Computed values

Within MACE-MPA-0 (machine-learned potential), InGaPSb (P3m1) (sheared by +6.75% between the [0001] and [1-100] axes) (remark: without LO-TO splitting) is found to have an ω<sub>max</sub>(Γ) of 315 cm^-1.
CuGa<sub>3</sub>Sb<sub>2</sub>Te<sub>2</sub> (P-4m2) was studied in DFT-r2SCAN (remark: without LO-TO splitting), where its ω<sub>max</sub>(Γ) equals 229 cm^-1.
D0c Pt<sub>3</sub>Al was studied in DFT-r2SCAN (remark: has imaginary modes; without LO-TO splitting), where its ω<sub>max</sub>(Γ) equals 310 cm^-1.
Experiment gives BaZrO3 (Pm-3m) a highest zone-centre phonon of 516 cm⁻¹ (cubic perovskite, single crystal, infrared reflectivity with Kramers-Kronig analysis). cubic BaZrO3 (Pm-3m) was studied in rev-vdW-DF2 (remark: without LO-TO splitting), where its ω<sub>max</sub>(Γ) equals 500 cm^-1.